* CsRb3W2S8 in #164: r2SCAN+rVV10 theoretical minimum vertical band gap in the presence of SOC 2.36 eV
* Ba2WS5 in #107: r2SCAN+rVV10 theoretical minimum vertical band gap in the presence of SOC 0.94 eV
* Sn2Se3 in #9: r2SCAN+rVV10 theoretical minimum vertical band gap in the presence of SOC 1.17 eV
* Tl2BaTe2 in #166: r2SCAN+rVV10 theoretical minimum vertical band gap in the presence of SOC 1.35 eV
* KTlGa2I4 in #10: r2SCAN+rVV10 theoretical minimum vertical band gap in the presence of SOC 1.81 eV
* Ba4Pt3O9 in #1: r2SCAN theoretical minimum vertical band gap in the presence of SOC 2.08 eV
* Cs8Sb2Te in #71: r2SCAN+rVV10 theoretical minimum vertical band gap in the presence of SOC 0.95 eV
* InGeTaS5 in P-1: r2SCAN theoretical minimum vertical band gap in the presence of SOC 0.65 eV
* MgSbS2Br in #12: r2SCAN+rVV10 theoretical minimum vertical band gap in the presence of SOC 2.17 eV
* (C6H8N2)(C6I2F4) in P-1: r2SCAN+rVV10 theoretical minimum vertical band gap in the presence of SOC 2.98 eV
* Tl2AgZnBr5 in #36: r2SCAN+rVV10 theoretical minimum vertical band gap in the presence of SOC 2.58 eV
* Zn2TeO5 in C2/c: r2SCAN theoretical minimum vertical band gap in the presence of SOC 2.01 eV
* Ca3PI3 in #214: r2SCAN+rVV10 theoretical minimum vertical band gap in the presence of SOC 2.32 eV
* Tl2SnAs2S6 in P-3: r2SCAN+rVV10 theoretical minimum vertical band gap in the presence of SOC 1.31 eV [experimental value: optical gap 1.68 eV (at an unstated temperature, by diffuse reflectance)]
* BaZnSnS4 in #43: r2SCAN+rVV10 theoretical minimum vertical band gap in the presence of SOC 2.73 eV [experimental value: band gap 3.25 eV (orthorhombic)]
* Tl2Ti(BO3)2 in #166: r2SCAN+rVV10 theoretical minimum vertical band gap in the presence of SOC 2.60 eV
* LaBiOSe2 in #129: r2SCAN+rVV10 theoretical minimum vertical band gap in the presence of SOC 0.33 eV
* SrBiO2I in #63: r2SCAN theoretical minimum vertical band gap in the presence of SOC 3.36 eV
* MgSc2HfN4 in #10: r2SCAN theoretical minimum vertical band gap in the presence of SOC 0.15 eV
* HgSnBrCl in Pm: r2SCAN+rVV10 theoretical minimum vertical band gap in the presence of SOC 1.59 eV
* TlAgMgCl4 in #11: r2SCAN+rVV10 theoretical minimum vertical band gap in the presence of SOC 3.61 eV
* K2NaTlF6 in Fm-3m: r2SCAN theoretical minimum vertical band gap in the presence of SOC 4.40 eV
* Ba2SrPbS4 in #74: r2SCAN+rVV10 theoretical minimum vertical band gap in the presence of SOC 2.43 eV
* SnGe2As4 in #111: r2SCAN+rVV10 theoretical minimum vertical band gap in the presence of SOC 0.21 eV